First-principles data

Within r2SCAN, Sr8Fe2Sb2O7 in R-3m is found to have a volume of 18.9 A^3/atom.
Within r2SCAN, Ba8Ge in Fm-3m is found to have a mass density of 3.39 g/cm³, a cohesive energy of 2.39 eV atom⁻¹ and an electronic DOS g(E_F) of 0.87 per eV per atom.
Within r²SCAN+U fit to orders, CoMn(SeO3)2 in P21/c (transition: Néel) is found to have a mean-field Néel temperature T_N from energy mapping of 50 K, a θ_CW (fit to energies of magnetic configurations) of -48 K, a spin-wave bandwidth (total-energy mapping method) of 9 meV and a spin-wave speed c from a spin model fitted to the energies of magnetic orderings of 2.4 km s⁻¹.
ordered Cd0.5Zn0.5S in P-4m2 was studied in PBE0, where its calculated minimum vertical band gap equals 3.079 eV.
ordered InTe0.5Se0.5 in P-6m2 was studied in r²SCAN+rVV10, where its mass density equals 5.58 g/cm³, its formation energy ΔE_cp relative to the most competing phases equals 19 meV/atom and its cohesive energy equals 3.15 eV atom⁻¹.
zinc-blende ZnS in F-43m was studied in PBEsol, where its bulk modulus K equals 79 GPa. When ZnS (F-43m) is measured, the bulk modulus is 77.1 GPa (sphalerite, 298 K, adiabatic, from single-crystal constants).
UAsS in P4/nmm was studied in r2SCAN, where its calculated energy gap equals 0.00 eV. Experiment gives UAsS (P4/nmm) a band gap of 0 eV (a metal, no gap).
Ba2Ni2S in P63/mmc was studied in r2SCAN, where its daylight transmittance at a film thickness of 200 nm equals 0.0 %.